Q: What does r2SCAN give for BaPt2Au4 (space group #139)?
A: The optical reflectivity R at 450 nm is 49 %, the optical reflectivity R at 550 nm is 49 %, the optical reflectivity R at 633 nm is 53 % and the optical reflectivity R at 650 nm is 54 %.

Q: What does PBEsol give for AgPbF6 (space group #2) (remark: doubtful)?
A: The lattice constant a is 5.538 Å and the lattice parameter b is 5.629 Å.

Q: What does HSEsol+SOC give for CsScH2P2O8 (space group #14) (under uniaxial strain of +3% in the [100] direction)?
A: The calculated Eg^dir is 6.928 eV and the harmonic average of the effective mass of holes over crystal directions is 4.020 mₑ.

Task: estimate the r2SCAN+U result for Sr2CoO4 (space group #59).
Answer: ħω_p 1.77 eV, Fermi-surface rms average of vF 5.79 ×10⁵ m/s, resistivity–mean free path product (ρλ) 90.3 ×10⁻¹⁶ Ω m², lowest free-carrier plasma energy 0.18 eV, maximum Drude plasma frequency 3.05 eV and resistivity–mean free path product along the best axis 30.6 ×10⁻¹⁶ Ω m²

Task: estimate the r2SCAN result for Zr3BTe (space group #63).
Answer: G-modulus 74.4 GPa, tensile modulus 186 GPa, Poisson's coefficient ν 0.25, crystal density 7.00 g/cm^3, bulk modulus (K) 120 GPa and universal anisotropy factor AU 0.51

Task: estimate the DD-RSH-CAM result for the V(H) defect in Na2CaP2S6·8H2O (space group #15) (Wyck. 8f, x/a = 0.14, y/b = 0.5, z/c = 0.8).
Answer: (+/-) level relative to the valence band maximum 2.57 eV and (+/-) level's depth below the conduction band minimum 3.44 eV

Task: estimate the r2SCAN result for B8O (space group #11).
Answer: VB1–VB2 splitting 0.00 eV

Q: What does PBEsol give for cubic TiC (under uniaxial strain of +1.5% in the [110] direction) (remark: without LO-TO splitting)?
A: The highest optical phonon frequency at Γ is 546 cm-1.

Task: estimate the r2SCAN+rVV10 result for Y2S3(10-1) covered by CaIn2P2(10-12).
Answer: work of interfacial separation 1.11 J/m^2, shortest interfacial contact distance 2.69 Å and interface dipole barrier 0.54 eV

Q: What does r2SCAN give for Cu2Si (space group P-62m)?
A: The unscreened free-electron (Drude) plasma energy is 5.06 eV, the lowest principal unscreened plasma frequency is 4.91 eV, the plasmonic FOM (−Re ε/Im ε) at 633 nm is 0.18, the solar absorptivity of the opaque material is 32 %, the VLT (10 nm film) is 19 % and the average interband contribution to Im(ε) in the 800–2500 nm range is 56.

Q: What does r2SCAN give for NiWO4 (space group P2/c) (spins up-down-up-down)?
A: The maximum spin magnetic moment on a single atom is 1.637 μ_B and the energy measured from the state obtained with initially parallel spins is -5.483 meV per Ni atom.
In the lab, NiWO4 (P2/c) shows an ordered moment of 2.25 μB (for Ni, by neutron diffraction, on a single crystal).

Q: What does r2SCAN+U give for K2NaMnO4(001) (space group #70) (outermost layer K, subsurface Na)?
A: The magnetic moment within the atomic spheres of the uppermost Mn atoms is 1.54 μ_B.

Task: estimate the r2SCAN result for ZrRh2Ir (space group #123).
Answer: Vzz at the Zr nucleus 1.61 ×10²¹ V/m², Zr-site field-gradient asymmetry parameter 0.00, magnitude of CQ(Zr) 6.86 MHz, maximum zirconium nuclear quadrupole resonance (NQR) frequency 2.06 MHz, Vzz at the Rh nucleus -3.87 ×10²¹ V/m² and Rh-site field-gradient asymmetry parameter 0.27

Task: estimate the r2SCAN result for CaY3Zn2 (space group P4/mmm).
Answer: partial DOS of Ca 3d states at EF per eV and Ca atom 0.69, partial DOS of Y 4d states at EF per eV and Y atom 1.28 and partial DOS of Zn 3d states at EF per eV and Zn atom 0.021

Task: estimate the r2SCAN + spin-orbit coupling result for Ti6VNi5 (space group #10).
Answer: vanadium orbital moment m_orb for S ∥ a -0.015 μ_B and m_orb(V) for M ∥ b -0.016 μ_B

Task: estimate the MEAM (force field) result for B1 AlN.
Answer: energy relative to wurtzite 66.22 meV per atom

Task: estimate the r2SCAN result for La5Mg3 (space group #123).
Answer: ħω_p 2.81 eV, Fermi-surface rms average of vF 3.41 ×10⁵ m/s, resistivity–mean free path product (ρλ) 23.5 ×10⁻¹⁶ Ω m², lowest free-carrier plasma energy 1.72 eV, maximum Drude plasma frequency 3.22 eV and resistivity–mean free path product along the best axis 18.1 ×10⁻¹⁶ Ω m²

Task: estimate the r2SCAN result for Ti2AlGe3 (space group Amm2).
Answer: Im ε_inter at ħω = 0.5 eV 40, Im ε_inter at ħω = 0.75 eV 35, Im ε_inter at ħω = 1 eV 27, Im ε_inter at ħω = 1.25 eV 28, Im ε_inter at ħω = 1.5 eV 23 and Im ε_inter at ħω = 2 eV 22

Task: estimate the r2SCAN+rVV10 result for a randomly substituted solid solution of InxGa1−xSe (x = 0.75) (space group #160).
Answer: ΔHf -0.65 eV atom⁻¹

Q: What does r2SCAN+rVV10 give for CrSb2Se4 (space group C2/m)?
A: The net magnetisation M of the isolated layer is 4 μB per formula unit, the vertical distance between the top and bottom atoms of a layer is 4.83 Å, the bulk interlayer spacing is 6.89 Å and the d_min (interlayer, atom to atom) is 3.18 Å.

Task: estimate the r2SCAN result for MgHfZr2 (space group #123).
Answer: Vzz at the Mg nucleus -1.09 ×10²¹ V/m², Mg-site field-gradient asymmetry parameter 0.00, magnitude of CQ(Mg) 5.25 MHz, maximum magnesium nuclear quadrupole resonance (NQR) frequency 1.57 MHz, Vzz at the Hf nucleus 1.65 ×10²¹ V/m² and Hf-site field-gradient asymmetry parameter 0.00

Task: estimate the r2SCAN result for Fe6CoPd (space group #166).
Answer: ratio of absorption cross-section to particle volume for a small sphere suspended in water at wavelengths of 400 to 700 nm 16 μm²/μm³ and ratio of absorption cross-section to particle volume for a small sphere suspended in water at wavelengths of 700 to 1350 nm 4.6 μm²/μm³

Q: What does r2SCAN shifted to the HSE06 gap give for YMoN3 (space group #63)?
A: The long-wavelength index of refraction is 2.90, the optical dielectric constant is 8.40, the 589 nm refractive index is 3.25, the long-wavelength Δn is 0.311, the birefringence value (Δn) at λ = 589 nm is 0.538 and the energy at which direct absorption first reaches 1 per micrometre is 1.96 eV.

Task: estimate the r2SCAN result for NiRh3Si8 (space group #221).
Answer: atomic volume 14.5 A^3/atom

Q: What does r2SCAN give for CaPd8Zn4 (space group #139)?
A: The atomic volume is 15.5 A^3/atom.

Q: What does r2SCAN+U give for Ca5Co2Sc2O12 (space group #5)?
A: The G-modulus is 66 GPa and the tensile modulus is 167 GPa.

Task: estimate the PBEsol result for Sr3Ca5Ni2S12 (space group #155) ((11-20) biaxial strain, ε∥ = -2.4%, ε⊥ = 0).
Answer: calculated energy gap 0.21 eV

Q: What does MVS give for In3GaTe2Se2 (space group #6) (remark: doubtful: the result may owe much to the strain of another method's geometry)?
A: The calculated energy gap is 1.40 eV.

Task: estimate the r2SCAN result for Zr4C2BiAs (space group P-6m2).
Answer: Vzz at the As nucleus -3.53 ×10²¹ V/m², As-site field-gradient asymmetry parameter 0.00, magnitude of CQ(As) 26.5 MHz and maximum arsenic nuclear quadrupole resonance (NQR) frequency 13.3 MHz

Q: What does r2SCAN give for β-MoGe2 (under uniaxial strain of -1.6% in the [001] direction)?
A: The calculated energy gap is 0.00 eV.
In the lab, unstrained MoGe2 (phase not stated) shows a band gap of 0 eV (metallic, no gap).

Q: What does r2SCAN give for HfReSi (space group #189)?
A: The incompressibility is 232 GPa.

Task: estimate the PBEsol result for Mg2HgZnS4 (space group #8) (biaxially strained by +3% in the (010) plane).
Answer: atomic volume 23.1 A^3/atom